Computed values

Cs2PO4 in P2_1/m, monoclinic
functional: r2SCAN+rVV10
E_hull: 120 meV atom⁻¹
cohesive energy: 4.53 eV/atom
density: 3.89 g/cm3

NaCuSe in P4/nmm
functional: r²SCAN
m* of holes parallel to the (001) plane: 0.55 mₑ
c-axis hole effective mass: 2.8 mₑ

BaTiV2O8 in C2/m, monoclinic, holes
functional: r2SCAN + spin-orbit coupling
thermoelectric power (TEP) at 600 K with doping of 1e+18 per cubic centimetre: 741 uV/K
thermoelectric power (TEP) at 600 K with doping of 1e+19 per cubic centimetre: 542 uV/K
thermoelectric power (TEP) at 600 K with doping of 1e+20 per cubic centimetre: 345 uV/K
thermoelectric power (TEP) at 600 K with doping of 1e+21 per cubic centimetre: 153 uV/K

SrLaFeO4 in I4mm
functional: HSE06
ε∞: 4.58
RI: 2.14
birefringence magnitude: 0.004
optical reflectivity at photon energies below Eg: 0.132
electronic polarizability: 12.4 Å³ per formula unit

InAl3P4 in P-43m, cubic
functional: r2SCAN with HSE06 band edges
p-type pinning level above the valence band edge: -0.01 eV
n-type doping limit (E_CBM − EF): -0.44 eV

Sb2TeSe2 in R3m, rhombohedral, Se(Sb), 3a site at x = 0, y = 0, z = 0, growth conditions giving the lowest defect formation energy
functional: r2SCAN+rVV10 with HSE06 band edges
formation energy for EF in the middle of the band gap: 1.09 eV

MgYPd2 (1 1 0) in P4/mmm, tetragonal, film thickness 9.5 Å
functional: r2SCAN+D3(BJ)
surface energy γ: 1.32 J m-2

CdAu2F8 in P4/mcc, tetragonal
functional: r²SCAN
static εr: 4.7

AgCu3In4Te8 in P1, triclinic
functional: r2SCAN+rVV10
E_hull: 2 meV atom⁻¹
cohesive energy: 3.21 eV/atom
density: 6.02 g/cm3
SOC-corrected formation energy: -0.322 eV/atom

CrVAsO6 in P42nm, at 300 K
functional: r2SCAN+U
κL along a: 24 W m-1 K-1
κ_lat (b axis): 24 W m-1 K-1
κL,c: 29 W m-1 K-1

ScCo2Ag in P4/mmm, tetragonal
functional: GGA-PBEsol
remark: without LO-TO splitting
maximum zone-center phonon frequency (no LO-TO splitting): 273 cm-1

anti-bixbyite Zn3N2, holes
functional: HSE06 + spin-orbit coupling
thermoelectric power (TEP) at 600 K with doping of 1e+18 per cubic centimetre: 722 uV/K
thermoelectric power (TEP) at 600 K with doping of 1e+19 per cubic centimetre: 524 uV/K
thermoelectric power (TEP) at 600 K with doping of 1e+20 per cubic centimetre: 327 uV/K
thermoelectric power (TEP) at 600 K with doping of 1e+21 per cubic centimetre: 141 uV/K

Rb2Mo3O10 in C2/c, monoclinic
functional: HSE06
ε∞: 2.94
RI: 1.72
birefringence magnitude: 0.074
optical reflectivity at photon energies below Eg: 0.069
electronic polarizability: 24.9 Å³ per formula unit

Ni3ZnO7 in R-3
functional: OFR2
calculated Eg: 0.97 eV

Y5Si3 in P63/mcm
functional: r²SCAN
interband imaginary permittivity ε″ at 0.5 eV: 22
interband imaginary permittivity ε″ at 0.75 eV: 19
interband imaginary permittivity ε″ at 1 eV: 15
interband imaginary permittivity ε″ at 1.25 eV: 17
interband imaginary permittivity ε″ at 1.5 eV: 23
interband imaginary permittivity ε″ at 2 eV: 16

Mo2CrIr5 in Amm2, orthorhombic
functional: r²SCAN
largest local spin moment inside an integration sphere: 2.17 μB

Rb3TlBr4 in I4/mmm, tetragonal
functional: r2SCAN+rVV10
E_hull: 11 meV atom⁻¹
cohesive energy: 3.06 eV/atom
density: 4.16 g/cm3
SOC-corrected formation energy: -1.692 eV/atom

MoSeS in P-3m1, trigonal, V(Se), growth conditions most conducive to defect formation
functional: r2SCAN+rVV10 with HSE06 band edges
formation energy at the VBM for charge state 0: 1.62 eV
formation energy at the VBM for charge state -1: 2.39 eV
formation energy at the VBM for charge state -2: 3.79 eV

Sc2BiO in P4/nmm, tetragonal
functional: phonons alone in PBEsol, at 300 K
electron mean free path λ (300 K): 5.1 nm

clinosafflorite (CoAs2)
functional: r²SCAN
cell volume per atom: 15.3 Å³ per atom
measured: volume = 15.42 Å³/atom (diffraction)

brownmillerite Sr2In2O5 in Ima2, orthorhombic, ε_biax = +1.6% in the (100) plane
functional: r²SCAN
strain energy: 3.750 meV atom⁻¹
average in-plane stress (σxx + σyy)/2 (tensile > 0): 2.542 GPa

film of tetragonal Cr5B3(112) on orthorhombic Bi2O2S(011), fit 2
functional: r2SCAN+rVV10
d_min (film–substrate): 1.85 Å
potential step due to the interface dipole: 1.01 eV

ScAgZn2 (1 1 0) in F-43m, cubic, film thickness 9.0 Å
functional: GGA-PBEsol
density of electronic states g(E) within roughly 0.2 eV on either side of the Fermi level: 0.528 states/eV per atom

Li2AcAlO4 in I-42m
functional: r2SCAN shifted to the HSE06 gap
refractive index n (λ → ∞): 1.81
ε∞: 3.26
refractive index at a wavelength of 589 nm: 1.83
birefringence Δn at long wavelengths: 0.032
birefringence at 589 nm: 0.035
Abbe's number: 52

CuVO4 in Imma, orthorhombic
functional: r2SCAN+rVV10
B0: 107 GPa

Ga8P7As in P3m1
functional: PET-OMat-S (machine-learned potential)
cell volume per atom: 21.2 Å³ per atom

Cu2Au5Al2 in P1, triclinic
functional: r²SCAN
Cu-3d N(EF) per eV per Cu atom: 0.097
Au-5d N(EF) per eV per Au atom: 0.081
Al-3p N(EF) per eV per Al atom: 0.35

ZnFeP2O7 in P1
functional: GGA-PBEsol
net magnetic moment μ: 0.36 μ_B/atom

Au4Ge in Cmmm, orthorhombic
functional: r²SCAN
density of states at the Fermi level: 0.34 per eV per atom

Y6P5S in C2/m
functional: r²SCAN
B0: 92 GPa

Ti2NbPd in Fm-3m
functional: r²SCAN
B0: 156 GPa

Pd4CuSb in C2/m, monoclinic
functional: r²SCAN
formation energy: -0.27 eV/atom